DFT results

r²SCAN run on monoclinic Pd-Cu-Au compound Pd12Cu5Au (space group C2/m) finished: energy above the ground-state hull = 26 meV atom⁻¹, energy of cohesion = 4.06 eV per atom, density of states at the Fermi energy = 1.09 per eV per atom, bare Sommerfeld coefficient = 46.4 mJ/(mol K²), mass density = 11.61 g cm⁻³, formation enthalpy with spin-orbit coupling = -0.058 eV per atom
r²SCAN run on orthorhombic Ca-Ni compound CaNi (space group Pnma) finished: energy above the ground-state hull = 44 meV atom⁻¹, energy of cohesion = 3.44 eV per atom, density of states at the Fermi energy = 0.38 per eV per atom, bare Sommerfeld coefficient = 1.78 mJ/(mol K²), mass density = 3.75 g cm⁻³
r²SCAN run on cubic TbP (terbium phosphide) (space group Fm-3m) finished: energy above the ground-state hull = 0.0 meV atom⁻¹, density of states at the Fermi energy = 0.08 per eV per atom, bare Sommerfeld coefficient = 0.38 mJ/(mol K²), mass density = 6.82 g cm⁻³
r²SCAN run on tetragonal Ca-Au-Ga compound Ca5Au2Ga (space group I4/mcm) finished: energy above the ground-state hull = 0.0 meV atom⁻¹, energy of cohesion = 3.14 eV per atom, density of states at the Fermi energy = 0.55 per eV per atom, bare Sommerfeld coefficient = 10.40 mJ/(mol K²), mass density = 4.88 g cm⁻³, formation enthalpy with spin-orbit coupling = -0.634 eV per atom
r2SCAN+rVV10 run on monoclinic rubidium indium antimonide (Rb2InSb2) (space group C2/m) finished: energy above the ground-state hull = 45 meV atom⁻¹, energy of cohesion = 2.47 eV per atom, density of states at the Fermi energy = 0.28 per eV per atom, bare Sommerfeld coefficient = 3.35 mJ/(mol K²), mass density = 4.71 g cm⁻³, formation enthalpy with spin-orbit coupling = -0.492 eV per atom
r²SCAN run on monoclinic Mg-Zn compound Mg4Zn7 (space group C2/m) finished: energy above the ground-state hull = 3 meV atom⁻¹, energy of cohesion = 1.71 eV per atom, density of states at the Fermi energy = 0.22 per eV per atom, bare Sommerfeld coefficient = 5.7 mJ/(mol K²), mass density = 5.15 g cm⁻³ [measured: density = 4.8 g/cm³ (directly measured density)]
r²SCAN run on rhombohedral magnesium palladium silicide (Mg2Pd3Si2) (space group R3m) finished: energy above the ground-state hull = 77 meV atom⁻¹, energy of cohesion = 4.14 eV per atom, density of states at the Fermi energy = 0.40 per eV per atom, bare Sommerfeld coefficient = 6.51 mJ/(mol K²), mass density = 6.44 g cm⁻³
r²SCAN run on tetragonal yttrium scandium zirconium antimonide (YScZr2Sb2) (space group I4mm) finished: energy above the ground-state hull = 25 meV atom⁻¹, energy of cohesion = 4.98 eV per atom, density of states at the Fermi energy = 0.96 per eV per atom, bare Sommerfeld coefficient = 13.50 mJ/(mol K²), mass density = 6.37 g cm⁻³, formation enthalpy with spin-orbit coupling = -0.873 eV per atom
r²SCAN run on rhombohedral La-Ag-Zn compound La3Ag2Zn7 (space group R-3m) finished: energy above the ground-state hull = 54 meV atom⁻¹, energy of cohesion = 2.62 eV per atom, density of states at the Fermi energy = 0.56 per eV per atom, bare Sommerfeld coefficient = 15.7 mJ/(mol K²), mass density = 7.52 g cm⁻³
r2SCAN+rVV10 run on orthorhombic Sn-Bi compound Sn3Bi2 (space group Immm) finished: energy above the ground-state hull = 144 meV atom⁻¹, energy of cohesion = 2.95 eV per atom, density of states at the Fermi energy = 0.49 per eV per atom, bare Sommerfeld coefficient = 5.85 mJ/(mol K²), mass density = 8.72 g cm⁻³, formation enthalpy with spin-orbit coupling = 0.145 eV per atom
r²SCAN run on tetragonal lanthanum iridium platinum silicide (La2IrPt3Si4) (space group P-4m2) finished: energy above the ground-state hull = 21 meV atom⁻¹, energy of cohesion = 6.24 eV per atom, density of states at the Fermi energy = 0.55 per eV per atom, bare Sommerfeld coefficient = 12.9 mJ/(mol K²), mass density = 10.76 g cm⁻³, formation enthalpy with spin-orbit coupling = -1.159 eV per atom
r²SCAN run on orthorhombic chromium ruthenium arsenide (CrRuAs) (space group Pnma) finished: energy above the ground-state hull = 0.0 meV atom⁻¹, energy of cohesion = 4.52 eV per atom, density of states at the Fermi energy = 0.03 per eV per atom, bare Sommerfeld coefficient = 0.24 mJ/(mol K²), mass density = 8.50 g cm⁻³
r²SCAN run on orthorhombic Ba-La-Mg compound BaLaMg10 (space group Pmmm) finished: energy above the ground-state hull = 21 meV atom⁻¹, energy of cohesion = 2.00 eV per atom, density of states at the Fermi energy = 0.55 per eV per atom, bare Sommerfeld coefficient = 15.7 mJ/(mol K²), mass density = 2.59 g cm⁻³
r2SCAN+rVV10 run on monoclinic PdV2Se2S4 (space group C2/m) finished: energy above the ground-state hull = 97 meV atom⁻¹, energy of cohesion = 4.28 eV per atom, density of states at the Fermi energy = 0.20 per eV per atom, bare Sommerfeld coefficient = 4.14 mJ/(mol K²), mass density = 4.94 g cm⁻³
r²SCAN run on MgAuZn3 (space group P21/m) finished: energy above the ground-state hull = 45 meV atom⁻¹, energy of cohesion = 2.12 eV per atom, density of states at the Fermi energy = 0.32 per eV per atom, bare Sommerfeld coefficient = 3.80 mJ/(mol K²), mass density = 8.36 g cm⁻³, formation enthalpy with spin-orbit coupling = -0.219 eV per atom
r²SCAN run on SrCaGa2 (space group Cmcm) finished: energy above the ground-state hull = 43 meV atom⁻¹, energy of cohesion = 2.87 eV per atom, density of states at the Fermi energy = 0.92 per eV per atom, bare Sommerfeld coefficient = 8.64 mJ/(mol K²), mass density = 3.82 g cm⁻³
r²SCAN run on tetragonal Y2Ni4GeP3 (space group P4mm) finished: energy above the ground-state hull = 20 meV atom⁻¹, energy of cohesion = 5.09 eV per atom, density of states at the Fermi energy = 0.35 per eV per atom, bare Sommerfeld coefficient = 8.3 mJ/(mol K²), mass density = 6.67 g cm⁻³
r²SCAN run on monoclinic potassium copper fluoride (KCu4F8) (space group C2/m) finished: energy above the ground-state hull = 92 meV atom⁻¹, energy of cohesion = 3.69 eV per atom, density of states at the Fermi energy = 0.97 per eV per atom, bare Sommerfeld coefficient = 29.8 mJ/(mol K²), mass density = 3.43 g cm⁻³
r²SCAN run on Y4GaSn3 (space group Pmm2) finished: energy above the ground-state hull = 24 meV atom⁻¹, energy of cohesion = 4.47 eV per atom, density of states at the Fermi energy = 0.56 per eV per atom, bare Sommerfeld coefficient = 10.56 mJ/(mol K²), mass density = 6.08 g cm⁻³, formation enthalpy with spin-orbit coupling = -0.836 eV per atom
r²SCAN run on tetragonal barium zinc silicide (BaZn2Si2) (space group I4/mmm) finished: energy above the ground-state hull = 0.0 meV atom⁻¹, energy of cohesion = 3.22 eV per atom, density of states at the Fermi energy = 0.16 per eV per atom, bare Sommerfeld coefficient = 1.95 mJ/(mol K²), mass density = 5.27 g cm⁻³
r²SCAN run on LaRuIn4 (space group Pmma) finished: energy above the ground-state hull = 0.0 meV atom⁻¹, energy of cohesion = 3.76 eV per atom, density of states at the Fermi energy = 0.38 per eV per atom, bare Sommerfeld coefficient = 5.40 mJ/(mol K²), mass density = 8.21 g cm⁻³
r²SCAN run on monoclinic Zr-Cu-Al compound Zr3Cu2Al4 (space group C2/m) finished: energy above the ground-state hull = 54 meV atom⁻¹, energy of cohesion = 4.84 eV per atom, density of states at the Fermi energy = 0.45 per eV per atom, bare Sommerfeld coefficient = 9.63 mJ/(mol K²), mass density = 5.46 g cm⁻³
r²SCAN run on tetragonal Cu-Au-Ga compound CuAuGa (space group P42/mmc) finished: energy above the ground-state hull = 79 meV atom⁻¹, energy of cohesion = 3.46 eV per atom, density of states at the Fermi energy = 0.28 per eV per atom, bare Sommerfeld coefficient = 1.95 mJ/(mol K²), mass density = 10.65 g cm⁻³, formation enthalpy with spin-orbit coupling = -0.080 eV per atom
r²SCAN run on hexagonal Sc-Pt-Al compound Sc3Pt3Al2 (space group P63/mcm) finished: energy above the ground-state hull = 83 meV atom⁻¹, energy of cohesion = 5.71 eV per atom, density of states at the Fermi energy = 0.62 per eV per atom, bare Sommerfeld coefficient = 11.60 mJ/(mol K²), mass density = 9.01 g cm⁻³, formation enthalpy with spin-orbit coupling = -1.159 eV per atom
r²SCAN run on TiV2Au (space group P42/mmc) finished: energy above the ground-state hull = 14 meV atom⁻¹, energy of cohesion = 4.59 eV per atom, density of states at the Fermi energy = 0.93 per eV per atom, bare Sommerfeld coefficient = 8.72 mJ/(mol K²), mass density = 9.43 g cm⁻³, formation enthalpy with spin-orbit coupling = -0.261 eV per atom
r2SCAN+rVV10 run on monoclinic palladium tin arsenide (PdSn4As2) (space group C2/m) finished: energy above the ground-state hull = 70 meV atom⁻¹, energy of cohesion = 3.63 eV per atom, density of states at the Fermi energy = 0.24 per eV per atom, bare Sommerfeld coefficient = 3.99 mJ/(mol K²), mass density = 6.90 g cm⁻³, formation enthalpy with spin-orbit coupling = -0.138 eV per atom
r²SCAN run on orthorhombic La-Ni-Al compound La12Ni5Al (space group Immm) finished: energy above the ground-state hull = 8 meV atom⁻¹, energy of cohesion = 4.34 eV per atom, density of states at the Fermi energy = 0.88 per eV per atom, bare Sommerfeld coefficient = 37.6 mJ/(mol K²), mass density = 6.41 g cm⁻³
r2SCAN+rVV10 run on monoclinic CeAg3I2Br6 (space group C2/m) finished: energy above the ground-state hull = 56 meV atom⁻¹, energy of cohesion = 3.03 eV per atom, density of states at the Fermi energy = 0.62 per eV per atom, bare Sommerfeld coefficient = 17.6 mJ/(mol K²), mass density = 5.43 g cm⁻³, formation enthalpy with spin-orbit coupling = -0.890 eV per atom
r²SCAN run on trigonal lithium americium antimonide (Li3AmSb2) (space group P-3m1) finished: energy above the ground-state hull = 1 meV atom⁻¹, energy of cohesion = 2.88 eV per atom, density of states at the Fermi energy = 0.52 per eV per atom, bare Sommerfeld coefficient = 7.32 mJ/(mol K²), mass density = 6.29 g cm⁻³, formation enthalpy with spin-orbit coupling = -0.874 eV per atom
r²SCAN run on TaNiRhIr (space group Pmmm) finished: energy above the ground-state hull = 17 meV atom⁻¹, energy of cohesion = 6.87 eV per atom, density of states at the Fermi energy = 0.36 per eV per atom, bare Sommerfeld coefficient = 3.40 mJ/(mol K²), mass density = 15.98 g cm⁻³, formation enthalpy with spin-orbit coupling = -0.576 eV per atom
r2SCAN+U run on monoclinic francium neptunium fluoride (FrNp2F8) (space group C2/m) finished: energy above the ground-state hull = 16 meV atom⁻¹, density of states at the Fermi energy = 0.75 per eV per atom, bare Sommerfeld coefficient = 19.4 mJ/(mol K²), mass density = 7.55 g cm⁻³, total DOS at the Fermi energy calculated with SOC = 0.80 per eV per atom
r2SCAN+rVV10 run on rhombohedral bismuth selenide (Bi3Se4) (space group R-3m) finished: energy above the ground-state hull = 76 meV atom⁻¹, energy of cohesion = 2.98 eV per atom, density of states at the Fermi energy = 0.37 per eV per atom, bare Sommerfeld coefficient = 6.16 mJ/(mol K²), mass density = 7.69 g cm⁻³, formation enthalpy with spin-orbit coupling = -0.289 eV per atom [measured: formation enthalpy = -204.5 kJ/mol (powder, 298 K, EMF of concentration cells)]